α-Pt12Si5
functional: r2SCAN
Bader volume averaged over Pt sites: 17.7 Å^3
Bader volume averaged over Si sites: 8.0 Å^3

tetragonal LiTlS2 [P-4m2]
functional: PET-MAD-S 1.6+D3(BJ) (machine-learned potential)
formation enthalpy: -0.84 eV/atom

rhombohedral InGeF6 [R-3]
functional: r2SCAN+rVV10
average volume per atom: 13.4 A^3/atom

amorphous zirconium hafnium titanium tantalum oxide (Hf/(Zr+Hf+Ti+Ta) = 0.25, Ti/(Zr+Hf+Ti+Ta) = 0.25, Ta/(Zr+Hf+Ti+Ta) = 0.06)
functional: r2SCAN+rVV10
remark: a learned potential made the glass
average Hf Born effective charge Z*: 5.16 e
average O Born effective charge Z*: -2.56 e
average Ta Born effective charge Z*: 6.05 e
average Ti Born effective charge Z*: 4.87 e
average Zr Born effective charge Z*: 5.29 e

monoclinic Cs4B2O5 [Cm]
functional: r2SCAN
formation enthalpy: -2.16 eV/atom

chalcopyrite-type ZnGeP2, vacancy on the Zn sublattice (V_Zn), under the most favorable growth conditions for the defect
functional: r2SCAN with HSE06 band edges
remark: further charges may be stable
defect formation energy E^f for a mid-gap Fermi level: 1.40 eV

monoclinic CrPd2Zn6 [C2/m]
functional: vdW-DF-C09
electronic density of states near the Fermi level (within about 0.2 eV): 0.372 states/eV per atom
spin polarisation in the vicinity of the Fermi level: 16.30 %
largest atomic spin magnetic moment: 3.453 μ_B

hexagonal PuRhGa [P-62m]
functional: r2SCAN
formation enthalpy: -0.77 eV/atom

zinc-blende CdTe, at the r2SCAN+rVV10 geometry
functional: AFQMC, under hydrostatic pressure
remark: in a supercell of 8 atoms, carried to the infinite crystal by the RPA
bulk modulus K: 42 GPa
measured: bulk modulus 42.4 GPa

triclinic PdSb2F12 [P-1]
functional: r2SCAN
band gap Eg neglecting spin-orbit coupling (r2SCAN): 0.88 eV

cubic RuAl12 [Im-3]
functional: r2SCAN
bulk modulus K: 101 GPa

tetragonal RbKSrCl4 [I4mm]
functional: r2SCAN+rVV10
nearest-neighbour Sr–Cl distance: 2.77 Å
nearest-neighbour K–Cl distance: 3.02 Å
nearest-neighbour Rb–Cl distance: 3.10 Å

monoclinic CuGa2Se3Cl [Cm]
functional: r2SCAN+rVV10
me* along b: 0.16 m₀
effective electron mass at 17° to the c direction: 0.25 m₀
electron effective mass m* along a direction tilted 17° from the reciprocal axis a*: 0.30 m₀

YZrGa [I4/mmm]
functional: r2SCAN
ε2 at 0.5 eV excluding the intraband (Drude) term: 38
ε2 at 0.75 eV excluding the intraband (Drude) term: 53
ε2 at 1 eV excluding the intraband (Drude) term: 40
ε2 at 1.25 eV excluding the intraband (Drude) term: 32
ε2 at 1.5 eV excluding the intraband (Drude) term: 23
ε2 at 2 eV excluding the intraband (Drude) term: 11

rhombohedral BaBiO3 [R-3], -1% uniaxial strain along [0001]
functional: SCAN+rVV10
average volume per atom: 16.4 A^3/atom
measured: unstrained BaBiO3 (R-3): volume 16.52 Å³/atom (diffraction)

trigonal SrLaPd2As2 [P-3m1]
functional: r2SCAN
bare plasma frequency ωpl: 3.55 eV
RMS Fermi velocity: 6.82 ×10⁵ m/s
bulk resistivity × electron mean free path: 27.2 ×10⁻¹⁶ Ω m²
ħω_p,min: 0.54 eV
largest principal value of ωp: 4.33 eV
resistivity × MFP along the best axis: 18.3 ×10⁻¹⁶ Ω m²

ZrNbCu2Si4 [P4mm]
functional: r2SCAN+SOC
electronic density of states near the Fermi level (within about 0.4 eV): 0.203 states/eV per atom

monoclinic Ce4FeO10 [P2/c]
functional: r2SCAN+U shifted to the HSE06 gap
long-wavelength limit of the optical refractive index n∞: 2.47
ε_inf: 6.12
589 nm refractive index: 2.73
optical birefringence (λ → ∞): 0.164
birefringence value (Δn) at λ = 589 nm: 0.295
optical absorption edge at 1 μm⁻¹ (direct transitions only): 2.21 eV

hexagonal MgLu2B6 [P6/mmm], P6/mmm ordering, 67% unlike pairs
functional: PBEsol
average volume per atom: 10.5 A^3/atom

monoclinic Rb2ThBr4Cl2 [C2/m]
functional: r2SCAN+rVV10
Rb 4p electron count per atom (filled states): 6.0
Rb 4p-band center vs. VBM (occupied states): -9.13 eV
Th 6d electron count per atom (filled states): 2.2
Th 5f electron count per atom (filled states): 0.7
Th 5f-band center vs. VBM (occupied states): -0.81 eV
Br 4p electron count per atom (filled states): 5.4

A15 Zr3Sn
functional: r2SCAN
formation enthalpy: -0.40 eV/atom

hexagonal Cs3Cr2H9 [P63/mmc]
functional: HSE06
computed smallest direct band-gap energy Eg,dir: 4.77 eV

Ta4NbFe [C2/m]
functional: SevenNet-0 (machine-learned potential)
formation enthalpy: -0.02 eV/atom

tetragonal CuPdO2 [P42/mmc]
functional: r2SCAN+U
formation enthalpy: -0.75 eV/atom

rhombohedral SiAs2Te4 [R-3m]
functional: r2SCAN+D4
average volume per atom: 26.9 A^3/atom

Sc3SbO7 [Cmcm]
functional: r2SCAN
remark: has imaginary modes
wavenumber of the most imaginary phonon mode: -112 cm⁻¹
highest lattice vibrational frequency: 873 cm⁻¹

triclinic Mn2WSe4 [P1]
functional: r2SCAN
elastic constant C44: 14.3 GPa
elastic constant C55: 13.6 GPa
elastic constant C66: 14.9 GPa
elastic constant C14: 3.0 GPa
elastic constant C15: -2.1 GPa
elastic constant C16: -0.7 GPa

triclinic YBO3 [P-1], temp. 300 K
functional: r2SCAN
cubic anharmonicity of the forces at classical thermal amplitudes as a percentage of the harmonic term: 13
four-phonon scattering as a percentage of all scattering of heat-carrying phonons: 10
percentage of lattice thermal conductivity from wave-like tunnelling: 13

trigonal Ba6Pt2Au [P-31m]
functional: r2SCAN+rVV10
G-modulus: 6.3 GPa
Young's modulus: 16.6 GPa
Poisson's ratio σ: 0.32
ρ_calc: 5.66 g cm⁻³
bulk modulus of elasticity: 14.7 GPa
elastic anisotropy index Aᵁ: 3.1

tetragonal SbICl6 [P-421m]
functional: r2SCAN-L
computed band gap Eg: 0.66 eV

Ti2Ru3Al [P4/mmm], +1.2% biaxial strain in the (001) plane
functional: HSE06
lowest Γ-point phonon frequency excluding acoustic modes (imaginary reported as negative): 117.8 cm⁻¹

PtCu6Zn [P4/mmm], Hg substituting for Zn, 1 in 4
functional: r2SCAN+SOC
electronic density of states near the Fermi level (within about 0.4 eV): 0.282 states/eV per atom